formula	space group	case	method	volume [Å³/atom]	experiment
LiSmTeSe	R3m, rhombohedral	SL with (m, n) = (1, 1)	PET-OMat-S (machine-learned potential)	27	-
TlBaLaSc2Se2S4	Cmmm, orthorhombic	-	r2SCAN meta-GGA	27	-
SrZrAs2O8	C2/m, monoclinic	4 GPa	PET-OMAD-S+D3(BJ) (machine-learned potential)	13	-
half-Heusler NaMgP	-	-	WC	21	-
NpMoC2	Pnma, orthorhombic	-	r2SCAN meta-GGA	13	-
CuIn2AsTe2	Imm2	-	r2SCAN+rVV10	29	-
Gd2S3-type Y2O3	Pnma, orthorhombic	-1% [010] uniaxial strain	PET-OMat-S (machine-learned potential)	13	unstrained Y2O3 (Ia-3): volume 15.07 Å³/atom (298 K, diffraction)
CaRu2Ge2	I4/mmm, tetragonal	-	r2SCAN meta-GGA	18	-